Simulation summary

monoclinic BiAuTe (C2/m) / r2SCAN+rVV10 / volume: 29.2 Å³/atom
orthorhombic C12H12NaO12Tb (C2221) / r2SCAN+rVV10 / volume: 10.0 Å³/atom
monoclinic TaVWMo3 (P21/m) / DFT (r2SCAN) / volume: 15.6 Å³/atom
monoclinic BaAgAuGeS4 (C2) / r2SCAN+rVV10 / volume: 24.0 Å³/atom
Cd3SnSe4 (I-42m) / hybrid DFT (HSE06) / volume: 31.2 Å³/atom
hexagonal Y9Mg4Pt (P63/mmc) / DFT (r2SCAN) / volume: 28.9 Å³/atom
rhombohedral Li3WN3 (R3m) / DFT (r2SCAN) / volume: 10.0 Å³/atom
Si3Sn (I4/mmm) / DFT (r2SCAN) / volume: 18.0 Å³/atom
rhombohedral Cs2U3HfO12 (R-3m) / DFT (r2SCAN) / volume: 18.7 Å³/atom
stannite CuMn2InSe4, under uniaxial strain of +1% in the [110] direction / DFT (r2SCAN) / volume: 24.8 Å³/atom
orthorhombic Sr2Si5N8 (Pmn21) / r2SCANh / volume: 12.1 Å³/atom
ilmenite-type MgGeO3, biaxially strained by +3% in the (10-10) plane / MACE-MPA-0+D3(BJ) (machine-learned potential) / volume: 10.3 Å³/atom [measured: unstrained MgGeO3 (R-3): volume 9.67 Å³/atom (diffraction)]
hexagonal V2CIn (P63/mmc) / PET-OMat-S (machine-learned potential) / volume: 13.5 Å³/atom
hexagonal TaC (P63/mmc) / rev-vdW-DF2 / volume: 13.0 Å³/atom [measured: TaC (Fm-3m): volume 11.04 Å³/atom (diffraction)]
Ti2SnC MAX phase (P63/mmc) / B3LYP / volume: 15.2 Å³/atom
trigonal KHgScF6 (P-31c) / DFT (r2SCAN) / volume: 17.6 Å³/atom